compound & symmetry & theory & remark & result & experiment \\
\hline
GaSb(100) surface & - & r2SCAN+rVV10 & - & surface energy 0.88 J/m² & - \\
gallium nitride with an amorphous Al$_{0.9}$B$_{0.1}$O$_{0.6}$N$_{0.6}$ overlayer & - & r2SCAN with hybrid band edges & a learned potential made the glass; this method failed a lab check: barrier for electrons & electron barrier 1.787 eV & - \\
C$_{6}$H$_{8}$N$_{3}$O$_{5}$Re & P-1, no. 2 & rVV10 & - & volume 10.1 Å³ per atom & volume 10.56 Å³/atom (292 K, diffraction) \\
Ba$_{2}$PdH$_{4}$ & Pnma, no. 62 & r2SCAN & - & energy above hull 0.0 meV/atom; cohesive energy 3.13 eV/atom; density 5.40 g/cm³ & - \\
Fd-3m silicon (111) on a R3m indium monoselenide (0001) substrate & - & r2SCAN+rVV10 & - & shortest distance across 2.33 Å & - \\
LiMnO$_{4}$·3H$_{2}$O & P6$_{3}$mc, no. 186 & HSE06 & - & computed least direct gap 3.46 eV; computed band gap with spin-orbit coupling 3.45 eV & - \\
Hf$_{6}$O$_{2}$N & P-31m, no. 162 & r2SCAN, with independent particles & - & film's extinction coefficient k at 248 nm 1.98; film's refractive index n at 248 nm 1.93 & - \\
amorphous Na$_{2}$O-SiO$_{2}$ (molar ratio 33.9:66.1) & - & r2SCAN+rVV10 & a learned potential made the glass & harmonic heat capacity (100 K) 0.377 J/(g K); harmonic heat capacity (150 K) 0.545 J/(g K); harmonic heat capacity (200 K) 0.670 J/(g K); harmonic heat capacity (250 K) 0.768 J/(g K); harmonic heat capacity (300 K) 0.845 J/(g K); harmonic heat capacity (400 K) 0.958 J/(g K) & - \\